First-principles data

Formula, Space group, System, measured, Method, Remark, Result
Bi2Sb2SeTe5, Pm, "sheet, 1 layer", -, PBE+D3(BJ), -, cleavage energy 0.43 J/m^2
RuIrCuAg, P4mm, -, -, r²SCAN, doubtful, mean Fermi velocity ⟨v_F⟩ 4.363 10⁵ m/s
TiAlN2, P-4m2, -, "Ti0.5Al0.5N (alloy): Young's modulus = 450 GPa (film, sputtered coating, approximate value, residual stress -1.5 GPa)", GGA-PBE, -, DOS near E_F (about ±0.2 eV) 0.596 states/eV per atom; mean Fermi velocity ⟨v_F⟩ 2.915 10⁵ m/s; shear modulus (VRH average) 82.90 GPa; VRH Young's modulus 217.1 GPa; second-order elastic constant C11 329.2 GPa; second-order elastic constant C12 94.22 GPa
ThRh2B2, I4/mmm, -, -, GGA-PBEsol, -, cell volume per atom 14.2 Å^3/atom
hexagonal ReB2, -, -, -, "r²SCAN, from the optical spectrum", -, free-carrier plasma frequency ω_p 6.19 eV
CsRb3S2, P-4m2, -, -, r²SCAN, -, cell volume per atom 40.7 Å^3/atom
Mo2Rh, Fm-3m, -, -, r²SCAN, -, DOS near E_F (about ±0.2 eV) 1.013 states/eV per atom; mean Fermi velocity ⟨v_F⟩ 3.872 10⁵ m/s
WS2, -, "free-standing 2D crystal, in-plane strain: +2%, biaxial", -, GGA-PBE, -, calculated energy band gap 1.37 eV
SrGaSiH, P3m1, -1% equibiaxial strain in (0001), unstrained SrGaSiH (P3m1): volume = 19.00 Å³/atom (diffraction), GGA-PBEsol, -, cell volume per atom 17.8 Å^3/atom
TaNbO5, I4mm, -, -, r²SCAN, -, calculated lowest direct bandgap 1.749 eV
GaBP2, P-4m2, +2% equibiaxial strain in (001), -, AM05, -, cell volume per atom 15.9 Å^3/atom
LiMgCd2, I4/mmm, -, -, "r²SCAN, for the best-conducting or the mean polarisation", -, energy ħω_pl of the lowest plasma resonance (highest-conductivity or mean polarisation) 8.84 eV
KHTe, Amm2, -, -, r²SCAN+rVV10, -, cell volume per atom 30.0 Å^3/atom
LaNiGe2Si, Imm2, -, -, r²SCAN, -, density 6.76 g/cm^3; cohesive energy E_c 4.83 eV/atom; D(E_F) 0.215 per eV per atom
BaCoO3, P212121, -, -, r²SCAN, -, E_f -1.92 eV/atom
fluorite-type SrCl2, -, uniaxial [111] strain of -1.5%, unstrained SrCl2 (Fm-3m): volume = 28.30 Å³/atom (diffraction), r²SCAN, -, cell volume per atom 28.4 Å^3/atom